SrTh2I6 (space group C2/m, monoclinic) / r²SCAN with spin-orbit coupling / r2SCAN spin splitting at the valence band maximum: 0.000 meV / r2SCAN-calculated Rashba SOC parameter α of the VB edge: 0.00 eV Å / CB-edge spin splitting Δc from r2SCAN: 0.000 meV / r2SCAN Rashba coefficient αR at the CBM: 0.00 eV Å / ΔE_valley (VBM, r2SCAN): 0.000 meV
layered perovskite KLaTiO4 / DFT-PBE / average volume per atom: 14.5 Å^3/atom; vs expt.: volume 14.20 Å³/atom (298 K, diffraction)
Cs2TiF6 (space group P-3m1, trigonal) / DFT-r2SCAN / EST (hole): 1.74 eV / self-trapped hole (STH) level above Ev: 3.95 eV / energy barrier for small-polaron hopping of holes: 0.15 eV
ScRuGe (space group P-62m) / DFT-r2SCAN / ρ: 7.51 g/cm^3 / energy of cohesion: 5.58 eV/atom / density of states at the Fermi energy: 0.276 per eV per atom